| compound | symmetry | case | functional | remark | result | expt. |
|---|---|---|---|---|---|---|
| BaSrSn | Pnma | (1 0 1) slab, terminated by BaSn over Ba | r2SCAN | - | surface formation energy 0.57 J/m² | - |
| Sr5Ga2As6 | Pbam | - | r2SCAN+rVV10 | - | calculated E_g 0.21 eV | - |
| Pt2Ge | Pnma | - | r2SCAN | - | Pt–Ge nearest-neighbor distance 2.44 Å | - |
| Sr2TaN3 | Cmc2_1 | carbon substituting for nitrogen, Wyck. 4a, frac. coords. 0 0.39 0.13 | r2SCAN with HSE06 band edges | - | (+1/0) CTL above the VBM 0.20 eV; (+1/0) CTL below the CBM 3.09 eV; (0/-1) CTL above the VBM 1.48 eV; (0/-1) CTL below the CBM 1.81 eV | - |
| CsLuBeSe3 | Cmcm | - | r2SCAN+rVV10 | - | energy spacing of the two uppermost valence bands 0.07 eV | - |
| BaN2 | C2/c | - | r2SCAN | - | avg. Bader vol. (Ba) 25.5 Å³; avg. Bader vol. (N) 15.1 Å³ | - |
| PdZnIn | I4/mmm | - | r2SCAN | - | number of 5p electrons per indium atom in filled states 2.1; centre of gravity of the occupied In 5p states with respect to the Fermi energy -3.31 eV | - |
| Ni2P | Fm-3m | - | r2SCAN | - | ω_p 6.78 eV; v_F,rms 5.23 ×10⁵ m/s; ρ·λ 5.84 ×10⁻¹⁶ Ω m² | - |
| Cs2NbSCl5 | I4mm | - | HSE06 | - | calculated minimum direct energy gap 3.06 eV; calculated SOC-corrected band gap 2.98 eV | - |
| DyAuAl | Pnma | - | r2SCAN | - | average QTAIM charge of Dy 1.61 e; average QTAIM charge of Au -2.83 e; average QTAIM charge of Al 1.22 e | - |
| Cu2Ge3O8 | C2/m | - | LDA+U+SOC | not the ground state | calculated E_g 1.39 eV | - |
| AgMg5Se6 | C2/m | - | r2SCAN | - | absorptive part of the interband relative permittivity at 3 eV 0.16; absorptive part of the interband relative permittivity at 5 eV 8.7 | - |
| Rb2SiAs2 | Ibam | - | r2SCAN+rVV10 | - | atomic volume 31.7 Å3/atom | - |
| Ag2PdO2 | Immm | - | r2SCAN | - | average vibrational frequency of the silver atoms 95 cm-1; average vibrational frequency of the palladium atoms 184 cm-1; average vibrational frequency of the oxygen atoms 379 cm-1 | - |
| NiPd4Cu3 | Im-3m | - | r2SCAN | - | maximum on-site magnetic moment 1.23 μ_B; volume magnetization μ_0M 0.00 T; abs((N_↑ − N_↓)/(N_↑ + N_↓)) at E_F 0.00 %; min(E_non-FM) − E_FM -62 meV per magnetic atom | - |
| Ra3Y4O9 | R32 | - | an optimally tuned hybrid (PBE-based) | - | optimally tuned short-range exact-exchange fraction 25.5 %; mean-square spread of the Wannier orbital chosen for optimal tuning 1.71 Å² | - |
| La6As2SbBi3 | C2/m | - | PET-MAD-S 1.6 (machine-learned potential) | - | formation energy per atom -1.48 eV/atom | - |
| Na2AuCoO4 | Cm | +1.5% (100) biaxial strain | PBEsol | doubtful: it relaxed to a cell whose proportions differ from the given one's by over 8% | atomic volume 14.4 Å3/atom | - |
| BaPd2In | P6_3/mmc | - | r2SCAN | - | absorption cross section per unit volume of a small sphere in water from 400 to 700 nm 29 μm²/μm³; absorption cross section per unit volume of a small sphere in water from 700 to 1350 nm 7.2 μm²/μm³ | - |
| Rb3Ge2Br5Cl2 | I4/mmm | - | r2SCAN+rVV10 | - | energy above the convex hull 45 meV per atom; cohesive energy of the solid 3.11 eV/atom; calculated density 3.62 g/cc | - |
| rock-salt AgCl | Fm-3m | -0.8% uniaxial strain along [111] | r2SCAN | - | atomic volume 21.3 Å3/atom | unstrained AgCl (Fm-3m): volume 21.33 Å³/atom (diffraction) |
| LiEuGe2 | Pnma | - | r2SCAN | - | avg. Im ε_inter for λ from 800 to 2500 nm 16 | - |
| Ga2SbP | I-42d | - | r2SCAN | - | energy above the convex hull 37 meV per atom; cohesive energy of the solid 3.25 eV/atom; calculated density 5.03 g/cc; ΔH_f (incl. SOC) -0.343 eV/atom | - |
| Ba2Pb2YCu3O8 | P2221 | - | HSE06 | - | calculated E_g 2.05 eV | - |